DFT-PBE gives ZrGa₂ in Cmmm a crystallographic density Dx of 7.07 g/cm³, a formation energy with respect to competing phases of -8 meV atom⁻¹, an atomization energy per atom of 4.38 eV per atom and a D(EF) of 0.35 per eV per atom.
DFT-r2SCAN predicts that ScReGe₂ in Pbam has a smallest principal plasma frequency of 1.71 eV, a max. eigenvalue of the ωp tensor of 2.11 eV, a root-mean-square Fermi speed ⟨v_F²⟩^(1/2) of 2.87 10⁵ m/s, a resistivity scaling figure of merit ρ0 × λ of 45.1 10⁻¹⁶ Ω m², a product of bulk resistivity and mean free path along the most favourable axis of 36.8 10⁻¹⁶ Ω m² and a resistivity scaling figure of merit ρ0 × λ (worst axis) of 51.7 10⁻¹⁶ Ω m².
r2SCAN with independent particles and HSE06's gap, at long wavelengths predicts that HfZrO2Se2 in R3m has an independent-particle birefringence Δn in the long-wavelength limit of 0.184 and a static refractive index in the independent-particle approximation of 2.61.
r2SCAN+rVV10 gives Ra₂SbI in R-3m a crystallographic density Dx of 5.91 g/cm³, a formation energy with respect to competing phases of -19 meV atom⁻¹ and an atomization energy per atom of 3.45 eV per atom.
DFT (LDA) predicts that LuAu2 in I4/mmm has a frequency of the lowest Γ-point optical mode (negative values denote imaginary frequencies) of 94.29 cm⁻¹.
VASP (PBEsol) gives Si, doped with 10^19.8 cm⁻³ B, grown at 1200 °C a log10 p (cm^-3) of 19.80, a log10 of the compensating charge density in cm⁻³ of 13.17, a decimal logarithm of the solubility in atoms per cubic centimetre of 20.22 and a supersaturation expressed as a chemical potential difference of -0.155 eV.
r2SCANh gives AcO(NO₃) in Pmmn a volume per atom of 14 Å³ per atom.
DFT (LDA) gives CaCuSb in P63/mmc a volume per atom of 22 Å³ per atom. When it is measured, the volume is 23.29 Å³/atom (diffraction).
DFT-PBEsol predicts that yttrium disilicide (YSi₂) in P6/mmm has a mean density of states in a window of roughly ±0.2 eV centred on EF of 0.599 states/eV per atom, an average vF of 6.759 10⁵ m/s, a Drude ħω_p (rms average over x, y and z) of 6.850 eV, a bare in-plane plasma frequency ωp,ab of 7.443 eV, a c-axis Drude plasma frequency of 5.477 eV and a directionally averaged resistivity–mean free path product of 7.810 10⁻¹⁶ Ω m².
DFT-r2SCAN gives Pd5TlAs in P4/mmm a planar-surface αs of 37 %, a −ε′/ε″ (633 nm) of 0.27, a reflectance at 633 nm of 64 % and a light transmittance τv of a layer of thickness 10 nm under daylight illumination of 21 %.
DFT-PBEsol gives Ti₂CuIn in I4/mmm a frequency of the lowest Γ-point optical mode (negative values denote imaginary frequencies) of 129.2 cm⁻¹.
DFT-PBEsol gives Cd3STe2 in I-4m2 a crystallographic density Dx of 5.606 g/cm³, a mean distance to the closest neighbouring atom of 2.685 Å, a lattice parameter a of 4.451 Å, a c-axis lattice parameter of 18.67 Å and a ⟨dNN⟩ (Cd site, 4-fold coordination) of 2.720 Å.
DFT-r2SCAN gives Ba2CuH6 in Fm-3m an E_form of -0.4 eV per atom.
r2SCAN+U predicts that Ag₂MnF₄ in I4/mmm has a volume per atom of 15 Å³ per atom.
r2SCAN+U gives LiCoP₂O₇ in C2 a crystallographic density Dx of 3.49 g/cm³ and a formation energy with respect to competing phases of 10 meV atom⁻¹.
PBE+D3(BJ) predicts that Ga₂Al₄PAs₅ in P3m1 has an electron band mass of 0.10 mₑ.